Simulation summary

r²SCAN gives monoclinic Mg2O8Se3 (C2/c, #15) a mean atomic volume of 14 A^3/atom. GGA-PBEsol predicts that tetragonal TiMo2Ru intermetallic (I4/mmm, #139) has a mean atomic volume of 15 A^3/atom. r2SCAN+rVV10 gives triclinic CsAg2ReBr8 (cesium silver rhenium bromide) (P-1, #2) a mean atomic volume of 30 A^3/atom. r²SCAN gives cubic Gd6Mg23C (gadolinium magnesium carbide) (Fm-3m, #225) a mean atomic volume of 24 A^3/atom. Measurements on it find a volume of 24.47 Å³/atom (298 K, diffraction). r²SCAN predicts that Cu4Zn5CoS10 (R3m) has a mean atomic volume of 18 A^3/atom. r²SCAN gives NbNiCu (Immm) a mean atomic volume of 13 A^3/atom. HSE06+D3(BJ) gives monoclinic S2Se4TaTi2 (Cm, #8) a mean atomic volume of 19 A^3/atom. r²SCAN predicts that orthorhombic BiGa2O8Sb (Cmmm, #65) has a mean atomic volume of 11 A^3/atom. r2SCAN+rVV10 predicts that rhombohedral Na2ZrBr6 (sodium zirconium bromide) (R-3, #148) has a mean atomic volume of 30 A^3/atom. GGA-PBEsol predicts that chalcopyrite ZnSnN2 (I-42d) has a mean atomic volume of 13 A^3/atom. r²SCAN gives triclinic K2MgO8Si3 (P1, #1) a mean atomic volume of 15 A^3/atom. r²SCAN predicts that rhombohedral PSeY2 (R-3m, #166) has a mean atomic volume of 23 A^3/atom.